NaNpO3 in Cc
functional: r2SCAN
calculated minimum vertical gap between the valence and conduction bands: 0.97 eV
calculated band gap including spin-orbit coupling: 0.71 eV

Pb2AcInTe4 in I-4m2
functional: HSE06
calculated minimum vertical gap between the valence and conduction bands: 0.15 eV
calculated band gap including spin-orbit coupling: 0.00 eV

Ni9O10 in P-1
functional: r²SCAN+U
calculated minimum vertical gap between the valence and conduction bands: 0.75 eV

Na2CdIrF8 in Cmmm
functional: HSE06
calculated minimum vertical gap between the valence and conduction bands: 2.24 eV

ZnIn2CrO6 in P1
functional: HSE06
calculated minimum vertical gap between the valence and conduction bands: 2.50 eV

K3ReO4 in I-42m
functional: r2SCAN
calculated minimum vertical gap between the valence and conduction bands: 2.47 eV
calculated band gap including spin-orbit coupling: 2.41 eV

In4SnTe4 in I-4
functional: HSE06
calculated minimum vertical gap between the valence and conduction bands: 1.27 eV

CsRb3K2Sb2 in P3m1
functional: HSE06
calculated minimum vertical gap between the valence and conduction bands: 0.89 eV
calculated band gap including spin-orbit coupling: 0.71 eV
calculated smallest same-k valence-to-conduction gap with SOC: 0.71 eV

MgNbRhZn in F-43m
functional: HSE06
calculated minimum vertical gap between the valence and conduction bands: 0.96 eV
calculated band gap including spin-orbit coupling: 0.95 eV

RbNaMg2As2 in P4mm
functional: HSE06
calculated minimum vertical gap between the valence and conduction bands: 1.55 eV
calculated band gap including spin-orbit coupling: 1.42 eV

Li3MnFeO6 in C2
functional: HSE06
calculated minimum vertical gap between the valence and conduction bands: 2.94 eV

Na2H4TeO6 in C2/c
functional: HSE06
calculated minimum vertical gap between the valence and conduction bands: 4.93 eV
calculated band gap including spin-orbit coupling: 4.93 eV
calculated smallest same-k valence-to-conduction gap with SOC: 4.94 eV

tetragonal Ruddlesden–Popper Ca3Mn2O7
functional: HSE06
calculated minimum vertical gap between the valence and conduction bands: 2.37 eV
observed: Ca3Mn2O7 (Cmc21): band gap = 1.29 eV (polycrystal, 295 K, diffuse reflectance)

NaCoNbS3 in P2_1/m
functional: HSE06
calculated minimum vertical gap between the valence and conduction bands: 1.26 eV

KGdNiO3 in Cmcm
functional: HSE06
calculated minimum vertical gap between the valence and conduction bands: 3.51 eV

KCe2CuS5 in I4/mcm
functional: HSE06
calculated minimum vertical gap between the valence and conduction bands: 0.97 eV
calculated band gap including spin-orbit coupling: 0.79 eV
calculated smallest same-k valence-to-conduction gap with SOC: 0.82 eV

CaBi2O4 in R-3m
functional: HSE06
calculated minimum vertical gap between the valence and conduction bands: 3.48 eV
calculated band gap including spin-orbit coupling: 3.12 eV
calculated smallest same-k valence-to-conduction gap with SOC: 3.51 eV

RbAs2F7 in P1
functional: HSE06
calculated minimum vertical gap between the valence and conduction bands: 6.48 eV
calculated band gap including spin-orbit coupling: 6.46 eV

CaAlNbO5 in Cc
functional: PBE0
calculated minimum vertical gap between the valence and conduction bands: 5.85 eV
calculated band gap including spin-orbit coupling: 5.79 eV
ρ: 3.95 g/cm3

Cs2RbAlAs2 in Ibam
functional: HSE06
calculated minimum vertical gap between the valence and conduction bands: 1.23 eV
calculated band gap including spin-orbit coupling: 1.23 eV

Ba3Mn2IrO9 in R-3m
functional: HSE06
calculated minimum vertical gap between the valence and conduction bands: 1.65 eV

Li8CoO6 in P6_3cm
functional: HSE06
calculated minimum vertical gap between the valence and conduction bands: 2.68 eV

sodium tin bromide (NaSnBr3) in Cmc2_1
functional: HSE06
calculated minimum vertical gap between the valence and conduction bands: 3.18 eV
calculated band gap including spin-orbit coupling: 2.89 eV
calculated smallest same-k valence-to-conduction gap with SOC: 3.05 eV

Na3CeF7 in Cm
functional: HSE06
calculated minimum vertical gap between the valence and conduction bands: 5.13 eV
calculated band gap including spin-orbit coupling: 5.00 eV
calculated smallest same-k valence-to-conduction gap with SOC: 5.00 eV